GaZn$_2$Sc$_3$ in P4/mmm, neutral Sc vacancy (next to 4 Ga and 4 Zn), periodic cell with 24 atoms; r2SCAN+D3(BJ)+SOC; mean density of states in a window of roughly ±0.4 eV centred on E$_F$ 0.700 states/eV per atom
Ba4ZrTi3O12 in R-3m; DFT-r2SCAN; bulk modulus K 138 GPa
GdSeF in P4/nmm; DFT-r2SCAN; volume 18.3 Å³/atom
Co$_3$Ge$_2$ in P$\bar{6}$m2; DFT-r2SCAN; ρλ product along the least favorable axis 27.1 ×10⁻¹⁶ Ω m²
Ti$_2$Cr$_3$Mn$_3$O$_{16}$ in P1; DFT-HSE06; maximum absolute local magnetic moment on Mn (atomic-sphere integration) 2.68 μB; maximum absolute local magnetic moment on Cr (atomic-sphere integration) 1.73 μB
CdTe0.743Se0.257 in F-43m, random alloy; DFT-HSE06; calculated band gap 1.46 eV
GaLiK$_2$Sb$_2$ in Ibam; r2SCAN+rVV10; occupation n_3p per K atom 6.0; barycentre of the filled part of the K 3p band referenced to the valence band edge E$_v$ -14.75 eV; occupation n_4s per Ga atom 1.2; barycentre of the filled part of the Ga 4s band referenced to the valence band edge E$_v$ -6.49 eV; occupation n_4p per Ga atom 2.0; occupation n_5s per Sb atom 1.6
Co2BPSe6 in P42nm; r2SCAN+rVV10; volume 22.4 Å³/atom
CeU2Se6 in C2/m; r2SCAN+rVV10 (remark: One compound that might be among its lowest competing phases, Ce2U2Se9 (structure by analogy, space group Pmma, with 26 atoms in its primitive cell), went uncalculated, so the energy above the hull may be too low); E above hull 99 meV/atom
RhNb in Pmma; DFT-r2SCAN; 4d-projected local density of states at the Fermi level per eV per niobium atom 1.02; 4d-projected local density of states at the Fermi level per eV per rhodium atom 0.43
VGaO$_4$ in C2/m, vanadium vacancy; r2SCAN with HSE06 band edges; unpaired electron number in the q = +3 state 0.00; unpaired electron number in the q = +2 state 1; unpaired electron number in the q = +1 state 0.00; unpaired electron number in the q = 0 state 1; unpaired electron number in the q = -1 state 2; unpaired electron number in the q = -3 state 0.00
Y3ZnHgIn in I4/mmm; vdW-DF3-opt2; mean density of states in a window of roughly ±0.4 eV centred on E$_F$ 0.818 states/eV per atom
B32 AlLi, n-type carriers; r2SCAN with spin–orbit coupling (remark: The undoped crystal's own electrons and holes change the coefficient by 10 μV/K or more up to 10²¹ per cm³ at 300 K, up to 10²¹ at 600 K and up to 10²¹ at 900 K, and the second set's often at heavier doping and lower temperature too. Those values hang on the overlap, and on giving electrons and holes the same relaxation time. r2SCAN can close a real gap. HSE06 gives these bands no gap); Seebeck coefficient S at T = 600 K and doping concentration 1e+18 cm⁻³ -24 μV/K; Seebeck coefficient S at T = 600 K and doping concentration 1e+19 cm⁻³ -24 μV/K; Seebeck coefficient S at T = 600 K and doping concentration 1e+20 cm⁻³ -27 μV/K; Seebeck coefficient S at T = 600 K and doping concentration 1e+21 cm⁻³ -43 μV/K
scheelite-type UGeO$_4$; r2SCAN+U; volume 12.2 Å³/atom [measured: volume = 12.09 Å³/atom (diffraction)]
Zr6MnAs2 in P-62m; DFT-r2SCAN; EFG V$_{zz}$ (Mn) 2.55 ×10²¹ V/m²; EFG asymmetry (Mn) 0.02; unsigned quadrupole coupling constant (QCC) of Mn 20.4 MHz; highest Mn NQR frequency 6.11 MHz; EFG V$_{zz}$ (As) 0.41 ×10²¹ V/m²; EFG asymmetry (As) 0.04
Ag$_3$C$_2$O$_6$ in P$\bar{1}$, 300 K; r2SCAN+rVV10; κ$_{lat}$ (a axis) 1.1 W/m-K; lattice contribution to the b-axis thermal conductivity 1.0 W/m-K; lattice part of the thermal conductivity along c 2.1 W/m-K